## trigonal CaCoPtO6 (P312, No. 149)
GGA-PBEsol results
volume: 12 Å^3/atom

## La3GaP4 (P3m1)
r²SCAN+rVV10 results
volume: 26 Å^3/atom

## tetragonal Ca2Ga7Ge (P4mm, No. 99)
r²SCAN results
volume: 20 Å^3/atom

## beta-tin(II) sulfide, uniaxial strain ε = -1.6% along [010]
r²SCAN+rVV10 results
volume: 24 Å^3/atom
observed: unstrained SnS (Pnma): volume 24.31 Å³/atom (diffraction)

## hexagonal Rh2PdSi3 (P-62m, No. 189)
r²SCAN results
volume: 15 Å^3/atom

## Pd2NiSi4 (C2/m), -1.6% uniaxial strain along [100]
MACE-MPA-0 (machine-learned potential) results
volume: 15 Å^3/atom

## orthorhombic Rh4PdNi (Amm2, No. 38)
MACE-MPA-0 (machine-learned potential) results
volume: 14 Å^3/atom

## tetragonal W4Ge3 (P4/nmm, No. 129)
r²SCAN results
volume: 15 Å^3/atom